Calculated properties

InSb₃O₆ in #4 | r2SCAN+rVV10 | magnetic moment per atom 0.00 μ_B/atom
Sc₄Zr₂Bi₂ON in #139 | r2SCAN meta-GGA | E_form -1.18 eV per atom
intermetallic La₆MnBi₂ in #189 | r2SCAN+rVV10 | DOS at E_F with SOC 0.61 per eV per atom
Tb₂PS in #166 | r2SCAN meta-GGA | optical transmission window width above the lowest-energy plasmon 0.31 eV | hyperbolic window width ΔE 0.00 eV | chroma C* 22 | color coordinate L* 43 | a* (+ red, − green) -10 | b* (yellowness/blueness) -20
SrIn₂As₂ (strontium indium arsenide) in #194 | HSE06 hybrid DFT | theoretical minimum direct energy gap 0.27 eV | theoretical band gap in the presence of spin-orbit coupling 0.25 eV | theoretical direct gap E_g,dir with spin-orbit coupling included 0.25 eV
Pa₆C₅H in #12 | r2SCAN meta-GGA | average interband contribution to Im(ε) in the 800–2500 nm range 17
Cu3Au-type NbIr₃ (100)/CrB-type NiB (110) | r2SCAN+rVV10 | W_sep 4.23 J m-2 | shortest interfacial contact distance 2.12 Å | ΔΦ (NbIr₃ relative to NiB) 0.14 eV
YIn₂GaN₄ (yttrium indium gallium nitride) in #156 | DFT (PBEsol) | directional harmonic mean hole mass ⟨1/m_h*⟩⁻¹ 0.541 m_e | Voigt–Reuss–Hill shear modulus 42.83 GPa | Hill-averaged Young's modulus 116.2 GPa | c11 206.4 GPa | c12 97.36 GPa
GeSi₂ in #11, neutral missing Ge atom (next to 2 Ge and 2 Si), supercell of 48 atoms | DFT (PBEsol) | average outward breathing displacement of the defect's nearest neighbours -0.382 Å | maximum displacement of a host atom from its unrelaxed position 0.465 Å
C15H9BrMnN3O3 in P-1 | r2SCAN+rVV10 shifted to the HSE06 gap | absorption threshold for vertical transitions at α = 1 μm⁻¹ 3.06 eV | theoretical absorption threshold measured from the band-gap energy 0.09 eV | absorption threshold for vertical transitions at α = 10 μm⁻¹ 3.23 eV | absorption coefficient at 589 nm from direct transitions 0.00 per μm | ideal PCE at 0.5 μm absorber thickness (direct transitions only) 3.8 %
Sr₂SnGeN in #11 | r2SCAN+rVV10 | stiffness matrix element C44 35.1 GPa | stiffness matrix element C55 22.2 GPa | stiffness matrix element C66 27.9 GPa | stiffness matrix element C15 2.8 GPa | stiffness matrix element C25 1.4 GPa | stiffness matrix element C35 -2.8 GPa
YZrGe (yttrium zirconium germanide) in #139 | r2SCAN meta-GGA | compression modulus 80 GPa
TaNi3 in P21/m | PBE+D3 | E_form -0.38 eV per atom
BaMn4Sb12 in Im-3 | r2SCAN+rVV10 | compression modulus 43 GPa
carobbiite (KF), +0.8% (111) biaxial strain | HSE06 hybrid DFT | atomic volume 19.6 Å³ per atom; vs measured: unstrained KF (Fm-3m): volume = 19.11 Å³/atom (diffraction)
cubic LiCl (100)/tetragonal K₂PdCl₄ (201), lattice match 2 | r2SCAN+rVV10 | W_sep 0.233 J m-2 | shortest interfacial contact distance 2.49 Å | interfacial dipole 0.426 eV
C16H12N2O8PtS4 in P-1, at 4 GPa | HSE06+D3(BJ) (remark: doubtful: the cell isn't fully relaxed) | theoretical VBM–CBM gap 1.91 eV
KCdP (potassium cadmium phosphide) in #194 | GAM | compression modulus 27 GPa
intermetallic Ti₅Zn₃ in #65 | PET-OMAD-S (machine-learned potential) | compression modulus 115 GPa
intermetallic Fe₄Ga in #87 | r2SCAN meta-GGA (remark: elastically unstable) | crystallographic density D_x 7.98 g/cm3
AlGaP (36.9% Al) in #216, disordered solid solution | r2SCAN meta-GGA | E_form -0.60 eV per atom
MgPtSe₂ (magnesium platinum selenide) in #71 | r2SCAN+rVV10 | ε_2^inter(0.5 eV) 0.00 | ε_2^inter(0.75 eV) 0.00 | ε_2^inter(1 eV) 0.26 | ε_2^inter(1.25 eV) 2.4 | ε_2^inter(1.5 eV) 2.2 | ε_2^inter(2 eV) 2.5
intermetallic ScCoNiGa in #216 | r2SCAN meta-GGA | Fermi-level density of states 0.35 per eV per atom
K₂VF₅ (potassium vanadium fluoride) in #71 | r2SCAN+U | stiffness matrix element C11 132 GPa | stiffness matrix element C12 39.7 GPa | stiffness matrix element C13 21.3 GPa | stiffness matrix element C22 63.7 GPa | stiffness matrix element C23 16.5 GPa | stiffness matrix element C33 56.6 GPa